Within r2SCAN, Sc2Zr2Mn3Ni3Ru2 (P-6m2) is found to have a mean atomic volume of 15.0 Å3/atom.
Ca2In (I4/mmm) was studied in PBEsol, where its mean atomic volume equals 31.9 Å3/atom. When Ca2In (Pnma) is measured, the volume is 32.53 Å³/atom (diffraction).
Within r2SCAN, Al2S3 (Cc) is found to have a mean atomic volume of 21.9 Å3/atom.
Within PBEsol, Sr2ThLi2Se5 (C2/m) is found to have a mean atomic volume of 25.4 Å3/atom.